With r2SCAN+SOC, we obtain for CuMg14AlO16 in P4/mmm (remark: The undoped crystal's own electrons and holes change the coefficient by 10 μV/K or more up to 10¹⁹ per cm³ at 900 K, and the second set's often at heavier doping and lower temperature too. Those values, of which some even have their sign reversed, hang on the gap, and on giving electrons and holes the same relaxation time. r2SCAN usually makes a gap too narrow. HSE06 gives these bands a gap of 2.36 eV) an intrinsic Seebeck coefficient along the a axis at 600 K of -846 μV K⁻¹, an intrinsic Seebeck coefficient along the a axis at 900 K of -593 μV K⁻¹, a S<sub>c</sub> (undoped, 600 K) of -419 μV K⁻¹ and a S<sub>c</sub> (undoped, 900 K) of -282 μV K⁻¹.
Calculations on trigonal SrGe<sub>2</sub> with MS2 yield a unit cell dimension a of 4.096 Å and a c-axis lattice parameter of 5.175 Å. When it is measured, a = 4.104, c = 5.165 Å (experimental value quoted from Evers et al.).